{"formula": "triclinic SnInCuTe3Se", "sg": "P1", "xc": "HSE06 hybrid DFT", "volume [Å³ per atom]": 31.8}
{"formula": "cubic barium hexafluorostannate", "sg": "Fm-3m", "xc": "r2SCAN meta-GGA", "volume [Å³ per atom]": 23.7}
{"formula": "tetragonal GaAu4Mg3", "sg": "P4/mmm", "xc": "DFT (PBEsol)", "volume [Å³ per atom]": 17.2}
{"formula": "rhombohedral manganous oxide", "sg": "R3m", "xc": "PET-OMat-S (machine-learned potential)", "remark": "doubtful: it relaxed to a cell whose proportions differ from the given one's by over 8%", "volume [Å³ per atom]": 14.3, "experiment": "MnO (Fm-3m): volume = 10.98 Å³/atom (diffraction)"}
{"formula": "Pb2(SO4)F2", "sg": "C2/c", "xc": "r2SCAN meta-GGA", "volume [Å³ per atom]": 14.5, "experiment": "volume = 14.53 Å³/atom (diffraction)"}
{"formula": "tetragonal In4YAs5", "sg": "I-4m2", "xc": "DFT (PBEsol)", "volume [Å³ per atom]": 29.2}
{"formula": "PdTe2", "sg": "P-3m1", "xc": "OFR2", "volume [Å³ per atom]": 24.2, "experiment": "volume = 23.90 Å³/atom (113 K, diffraction)"}
{"formula": "hexagonal TaLuN2", "sg": "P63/mmc", "xc": "r2SCAN meta-GGA", "volume [Å³ per atom]": 11.5}
{"formula": "chalcopyrite CGSe", "case": "under biaxial strain of +1% in the (100) plane", "xc": "optB88-vdW", "volume [Å³ per atom]": 23.4, "experiment": "unstrained CuGaSe2 (I-42d): volume = 21.76 Å³/atom (293 K, diffraction)"}
{"formula": "AgGa3As2Se2", "sg": "C2", "xc": "r2SCAN meta-GGA", "volume [Å³ per atom]": 23.9}
{"formula": "cubic LiNaSe", "sg": "F-43m", "xc": "PET-OMat-S (machine-learned potential)", "volume [Å³ per atom]": 22.8}
{"formula": "tetragonal Al3NiRh2", "sg": "P4/mmm", "xc": "DFT (PBEsol)", "volume [Å³ per atom]": 12.7}
{"formula": "MnP-type palladium monosilicide", "sg": "Pnma", "xc": "r2SCAN meta-GGA", "volume [Å³ per atom]": 14.8, "experiment": "volume = 14.65 Å³/atom (diffraction)"}
{"formula": "monoclinic V2MnMgO6", "sg": "C2/c", "xc": "r2SCAN+U", "volume [Å³ per atom]": 11.5}
{"formula": "Li3Ce3US8", "sg": "R-3m", "xc": "r2SCAN meta-GGA", "volume [Å³ per atom]": 24.0}
{"formula": "orthorhombic carbon dioxide", "sg": "Pbcn", "case": "P = 2 GPa", "xc": "HSE06+D3", "volume [Å³ per atom]": 13.1, "experiment": "CO2 (Pa-3) at ambient pressure: volume = 14.82 Å³/atom (150 K, diffraction)"}